monoclinic In3O3(BO3) (Cm, no. 8)
functional: r2SCAN meta-GGA
shear modulus G: 53 GPa
Young's modulus E: 143 GPa

Pb2Zn3Se3Te2 (R3m), on the lattice of Cd2Zn3Se3Te2
functional: HSE06 hybrid DFT
lowest Γ-point phonon frequency excluding acoustic modes (imaginary reported as negative): -36.80 cm⁻¹

weberite-type Ag2Te2O7, biaxial ε_∥ = +1.5%, (001) plane
functional: MACE-MPA-0 (machine-learned potential)
average volume per atom: 13.7 A^3/atom

α-MnTe (P63/mmc)
functional: HSE06 hybrid DFT
computed direct gap E_g^dir: 2.17 eV
computed band gap including spin-orbit coupling: 1.10 eV
measured: smallest direct gap = 1.3 eV (NiAs type, approximate), band gap = 1.3 eV (roughly, an indirect gap, at liquid-helium temperature, on a bulk sample)